composition, source, volume of the conventional unit cell
"Ga2Th3 (Si2U3 type, P4/mbm, 10 atoms per cell)", lab-measured, "270.9 Å³, or 27.09 Å³ per atom"
"BaFe2S3 (orthorhombic ladder structure, Cmcm, 24 atoms per cell, 295 K, neutron powder diffraction)", lab-measured, "521.6 Å³, or 21.73 Å³ per atom"
"AgFeO2 (delafossite, R-3m, hexagonal axes, Z = 3, powder, Guinier camera XRD)", lab-measured, "148.7 Å³, or 12.39 Å³ per atom"
"Fe3Si (α1, DO3 type, Fm-3m, Z = 4)", lab-measured, "176.4 Å³, or 11.02 Å³ per atom"
"CuFeO2 (F5_1 type, R-3m, hexagonal axes, 12 atoms per cell)", lab-measured, "137 Å³, or 11.42 Å³ per atom"
"Hg2GeSe4 (low-temperature tetragonal, I-4, 14 atoms per cell, 298 K)", lab-measured, "363 Å³, or 25.93 Å³ per atom"
"YNi5 (P6/mmm, Z = 1, diffraction)", lab-measured, "81.5 Å³, or 13.58 Å³ per atom"
"TeAuI (P21/c, 12 atoms per cell, diffraction)", lab-measured, "388.3 Å³, or 32.36 Å³ per atom"
"PbTiO3 (tetragonal perovskite, P4mm, Z = 1, 298 K, X-ray powder diffraction)", lab-measured, "63 Å³, or 12.60 Å³ per atom"
"NaC5O7N3H6 (P21/m, 44 atoms per cell, 295 K, diffraction)", lab-measured, "460.2 Å³, or 10.46 Å³ per atom"
"ErH9C4N2O8 (Pca21, 96 atoms per cell, 180 K, diffraction)", lab-measured, "901.6 Å³, or 9.39 Å³ per atom"
"Ag2Hg7P8I6 (C2/m, 46 atoms per cell, 173 K, diffraction)", lab-measured, "1182 Å³, or 25.70 Å³ per atom"